In the lab, SiO2 (α-quartz, P3121) shows a band gap of 8.9 eV. Calculations on SiO2 (I-43m) with DFT (PBE) yield a calculated band gap E$_{g}$ of 5.66 eV.
Calculations on GaAl3Sb4 (I-42m) with r2SCAN meta-GGA yield a calculated band gap E$_{g}$ of 1.17 eV.
With r2SCAN+U, we obtain for Ca2NiO2(PO4) (Cmc21) a calculated band gap E$_{g}$ of 1.74 eV.
Calculations on ordered K$_{0.25}$Na$_{0.75}$Cl (Pm-3m) with HSE06@PBE yield a calculated band gap E$_{g}$ of 6.18 eV.
When ZrSiO4 (I41/amd) at ambient pressure is measured, the band gap is 7.1 eV (estimate from synchrotron-excited luminescence spectra). With WC, we obtain for ZrSiO4 (I41/amd) (at 5 GPa) a calculated band gap E$_{g}$ of 4.69 eV.
As measured, unstrained LiBO2 (P21/c) has an optical gap of 7.56 eV (vacuum-UV transmission cutoff). Calculations on lithium metaborate (I-42d) (+1.5% (001) biaxial strain) with HSE06@PBE yield a calculated band gap E$_{g}$ of 9.27 eV.
With r2SCAN meta-GGA, we obtain for Zn$_{3}$Na$_{2}$RbAs$_{3}$ (P6$_{3}$22) a calculated band gap E$_{g}$ of 0.70 eV.
Measurements on unstrained RhNaO2 (R-3m) find a band gap of 1.8 eV (298 K, UV-vis diffuse reflectance). Calculations on O3-RhNaO$_{2}$ (+1% (11-20) biaxial strain) with DFT (PBE) yield a calculated band gap E$_{g}$ of 1.18 eV.
With r2SCAN+rVV10, we obtain for PtHgS$_{2}$ (C2/m) a calculated band gap E$_{g}$ of 1.00 eV.
In experiments on CdSiAs2 (I-42d), the band gap is 1.55 eV (chalcopyrite, 298 K, direct). With r2SCAN meta-GGA, we obtain for chalcopyrite cadmium silicon arsenide a calculated band gap E$_{g}$ of 1.09 eV.
With HSE06@PBE, we obtain for NaYSe2 (R-3m) (-0.8% biaxial strain in the (0001) plane) a calculated band gap E$_{g}$ of 2.70 eV.
When Si0.5Ge0.5 (alloy, amorphous) is measured, the optical gap is 1.45 eV (film, hydrogenated a-Si,Ge:H, about 50 at.% Ge, glow discharge, Tauc plot). Calculations on zinc-blende Si$_{0.5}$Ge$_{0.5}$ (F-43m) (-1.5% biaxial (001) strain at constant perpendicular cell length) with GW (G₀W₀@PBE) yield a calculated band gap E$_{g}$ of 0.89 eV.
With DD-r2SCANH with spin-orbit coupling, we obtain for La$_{2}$CsBr$_{4}$Cl (I4/mcm) a calculated band gap E$_{g}$ of 0.84 eV.
With DFT-LDA, we obtain for PbSi$_{4}$C$_{3}$Ge$_{2}$ (R3m) (6 GPa) a calculated band gap E$_{g}$ of 0.00 eV.
Experiment gives BN (cubic, F-43m) at ambient pressure a band gap of 6.0 eV. Calculations on cubic boron nitride (8 GPa) with GW (G₀W₀@PBEsol) yield a calculated band gap E$_{g}$ of 6.08 eV.
With r2SCAN+U, we obtain for K2NiF4-type MnSr$_{2}$O$_{4}$ a calculated band gap E$_{g}$ of 1.22 eV.
Calculations on Er4Al2O9 (P21/c) with HSE06 hybrid DFT (remark: 4f levels left out) yield a calculated band gap E$_{g}$ of 5.93 eV.
With HSE06 hybrid DFT, we obtain for YB3O6 (P21) a calculated band gap E$_{g}$ of 7.00 eV.
Calculations on ordered Hf$_{0.5}$Zr$_{0.5}$Se$_{0.5}$Te$_{1.5}$ (P3m1) (superlattice with a 2 + 2 repeat) with PBE+D3(BJ) yield a calculated band gap E$_{g}$ of 0.00 eV.
Calculations on Cd$_{2}$SrBr$_{6}$ (C2/m) with HSE06 hybrid DFT yield a calculated band gap E$_{g}$ of 4.12 eV.
With r2SCAN+rVV10, we obtain for OsTeS (P213) a calculated band gap E$_{g}$ of 0.30 eV.
With HSE03, we obtain for B$_{3}$NAsSb (P3m1) a calculated band gap E$_{g}$ of 0.00 eV.
Experiment gives SnS2 (CdI2 type, P-3m1) at ambient pressure a band gap of 2.22 eV (single crystal, 300 K, indirect, allowed transitions, optical absorption). With PBE+D3(BJ), we obtain for 2H-tin disulfide (0.5 GPa) a calculated band gap E$_{g}$ of 1.12 eV.
With GW (G₀W₀@r2SCAN), we obtain for selenium disulfide (P-3m1) (start: r²SCAN) a calculated band gap E$_{g}$ of 0.83 eV.